Computed values

Within r2SCAN meta-GGA, Cu2MgSiS4 [I-42m] (temperature: 300 K) is found to have a median mean free path of heat-carrying phonons of 110 nm, a κ-weighted median phonon speed of 2.9 km/s and a τ_median of heat-conducting phonons of 34 ps.
Within r2SCAN+rVV10, tetragonal BaTiO3(100) deposited on Cs2S3(010) is found to have a separation work of 0.72 J m⁻², a shortest interatomic distance across the interface of 2.64 Å and a dipole-induced potential shift at the interface of 2.60 eV.
Ca4Th3Sn2As8 [R-3m] was studied in HSE06 hybrid DFT, where its theoretical energy gap equals 0.00 eV.
AgIn2SbO6 [R3] was studied in r2SCAN meta-GGA, where its elastic tensor component C15 equals 4.2 GPa.
TiMnCoSn [F-43m] (-1.5% biaxial strain parallel to (001)) was studied in r2SCAN meta-GGA, where its lowest zone-centre optic mode frequency (negative when imaginary) equals 225.8 1/cm.
A neutral Y vacancy (12-fold site) in Y2Pt5Si2 [P4/mmm] (36-atom cell, from the pure elements) was studied in r2SCAN-L (remark: doubtful: it includes the strain energy of another functional's geometry), where its defect formation energy equals 4.46 eV.
Within r2SCAN+rVV10, Cs4ScNp3S8 [R-3m] is found to have an opposite-spin valence band edge below the VBM of 2.17 eV and a CBM offset between the two spin channels of 0.28 eV.
Within r2SCAN+U, Mn2ZrNbO8 [Cmmm] (remark: metallic, and in good metals electrons carry most of the heat) is found to have a B/G of 2.05, a longitudinal elastic wave velocity (v_l) of 7.86 km/s, a shear wave velocity of 4.27 km/s, a Debye velocity of 4.77 km/s, a Debye temperature (Θ_D) of 636 K and a minimum lattice thermal conductivity of 1.8 W m⁻¹ K⁻¹.
CsTmS2 [R-3m] (+2% biaxial strain parallel to (0001)) was studied in DFT (PBEsol), where its unit cell dimension a equals 4.104 Å, its c lattice constant equals 23.32 Å, its crystal density equals 5.358 g/cc, its mean nearest-neighbour distance equals 2.919 Å, its shortest bond length from Cs to its first coordination sphere equals 3.449 Å and its maximum first-shell Cs–neighbour separation r_max equals 3.449 Å. When unstrained CsTmS2 (R-3m) is measured, a = 4.022, c = 23.941 Å.
KSrBiCl6 [P-31c] was studied in r2SCAN+rVV10, where its average second-order on-site IFC of K atoms equals 31 N/m, its average second-order on-site IFC of Sr atoms equals 89 N/m, its average second-order on-site IFC of Bi atoms equals 145 N/m and its average second-order on-site IFC of Cl atoms equals 50 N/m.
Within r2SCAN meta-GGA, SrLaS2F [P4/nmm] is found to have a shortest Sr–F distance of 2.49 Å and a shortest La–S distance of 2.61 Å.
Ni5Ir4 [I4/mmm] was studied in r2SCAN meta-GGA, where its magnetization M equals 0.45 μB per atom.
Within r2SCAN meta-GGA, the (101) surface of ScFeSi [Pnma] (ending in ScSi over Sc) is found to have a surface energy σ of 1.71 J m⁻².
Within HSE06 hybrid DFT, BaSrAgAs [F-43m] is found to have a crystal density of 5.525 g/cc, a mean nearest-neighbour distance of 3.414 Å, a unit cell dimension a of 7.885 Å and an average of the 8 shortest interatomic distances from the As site of 3.414 Å.
Sr8Ga3N8 [C2/m] was studied in r2SCAN meta-GGA, where its G equals 35.4 GPa, its elastic modulus equals 88.7 GPa, its Poisson coefficient equals 0.25, its crystal density equals 4.58 g/cc, its incompressibility K equals 57.6 GPa and its universal anisotropy equals 0.29.
Hg3Se2Te [Pmm2] was studied in DFT-LDA, where its average volume per atom equals 30.0 Å^3/atom.